Computed values

- KLi2AsSe4 in I-42m: r²SCAN+rVV10 band centre from the valence band top (filled shells, Se 4p) -1.70 eV
- Sc₃Se₈Y₅ in R-3m, no. 166: r²SCAN states at the Fermi level per eV per atom of its element (Y 4d) 0.72, states at the Fermi level per eV per atom of its element (Sc 3d) 1.23, states at the Fermi level per eV per atom of its element (Se 4p) 0.071
- AsCaFRu in P4/nmm, no. 129: r²SCAN colour CIELAB (L*) 74, colour CIELAB (a*) -8, colour CIELAB (b*) 9, colour CIELAB (C*) 12
- Fe7Co8Sn in Pm-3m: r²SCAN shear modulus 109 GPa, Young's modulus 275 GPa
- Rb3PrAc2S6 in C2/m: r²SCAN+rVV10 electron density of states mass 1.1 m_e, effective density of conduction states at 300 K 3e+19 per cm³, distance to the next conduction band 0.39 eV, hole mass 2.5 m_e, hole density of states mass 3.1 m_e, effective density of valence states at 300 K 1.4e+20 per cm³
- BaBiLuO₆Sr in Pc, no. 7, (0 0 1) surface: r²SCAN+rVV10 surface energy 1.28 J/m2
- AuLaMgP₂ in P3m1, no. 156: r²SCAN bulk modulus 78 GPa
- Al₂GeRu₃ in Cmmm, no. 65: r²SCAN electrons per atom (filled shells, Ru 4d) 7.6, band centre from the Fermi level (filled shells, Ru 4d) -2.29 eV, electrons per atom (filled shells, Al 3p) 2.0, band centre from the Fermi level (filled shells, Al 3p) -3.95 eV, electrons per atom (filled shells, Ge 4s) 1.2, band centre from the Fermi level (filled shells, Ge 4s) -9.94 eV
- tantalum trichloride (TaCl₃) in C2/m, no. 12: AM05 (remark: it relaxed far from the starting structure) volume 36.3 Å³/atom; vs observed: TaCl3 (Fd-3m): volume = 41.17 Å³/atom (diffraction)
- FeIrY in Imma, no. 74: r²SCAN sizes of spin moments (with spin-orbit coupling, Y) 0.20 μB, sizes of spin moments (with spin-orbit coupling, Fe) 2.91 μB, sizes of spin moments (with spin-orbit coupling, Ir) 0.32 μB, net spin moment (with spin-orbit coupling) 2.68 μB per formula unit
- At₂F₃Tl₅ in C2/m, no. 12: r²SCAN+rVV10 electron mass (at 11° from [10−1]) 0.45 m_e, electron mass (at 24° from the normal to the ab plane) 0.53 m_e, electron mass (along b) 1.7 m_e
- CrPd₁₂Zn₃ in P4/mmm, no. 123: r²SCAN largest spin moment within a sphere 3.35 μB
- Cl₆Cs₂TlY in P2₁/c, no. 14: HSE calculated band gap 5.26 eV
- AgAuNi₂O₄ in P-6m2, no. 187: r²SCAN+U reflectance (450 nm) 21 %, reflectance (550 nm) 16 %, reflectance (633 nm) 24 %, reflectance (650 nm) 22 %
- La₂Mg₃N₄ in C2/m, no. 12: r²SCAN density 4.72 g/cm³, energy above competing phases 200 meV/atom, cohesive energy 4.56 eV/atom
- Mo₃VZr₂ in R-3m, no. 166: r²SCAN interband ε2 (3 eV) 22, interband ε2 (5 eV) 14
- La₃Ni/HfO₂ stack: r²SCAN with HSE06 band edges (remark: a learned potential made the glass; doubtful) hole barrier 4.52 eV
- 10H-SiC in P3m1, +0.5% uniaxial strain along [0001]: PBE0-1/3 calculated band gap 4.23 eV; vs observed: unstrained SiC (4H, P63mc): band gap = 3.23 eV (approximate)
- Au₂La₄Pt₅ in P2/m, no. 10: r²SCAN colour CIELAB (L*) 69, colour CIELAB (a*) 1, colour CIELAB (b*) -2, colour CIELAB (C*) 3
- Al₃GaNi₆ in P2₁/m, no. 11: r²SCAN nearest neighbours (Ni–Ga) 2.38 Å, nearest neighbours (Ni–Al) 2.41 Å, nearest neighbours (Ni–Ni) 2.44 Å
- InNi₂Ta in P4/mmm, no. 123: r²SCAN quadrupole coupling size (Ta) 1037 MHz, highest NQR line (Ta) 222 MHz, field gradient Vzz (In) -15.3 ×10²¹ V/m², field gradient's asymmetry (In) 0.00, quadrupole coupling size (In) 285 MHz, highest NQR line (In) 47.5 MHz
- HfMgZr₂ in R-3m, no. 166: r²SCAN wavelength (dip in reflectance) 410 nm, reflectance (dip in reflectance) 53 %
- Cu2ZnSnS4 in I-42m, Al on Zn's site, in the growth that favours it most: r²SCAN with HSE06 band edges formation energy with Fermi level at valence band top (charge +1) -0.16 eV, formation energy with Fermi level at valence band top (charge 0) 0.98 eV
- Ag2AlGaO4 in R-3m, 1 + 1 superlattice: HSE volume 11.5 Å³/atom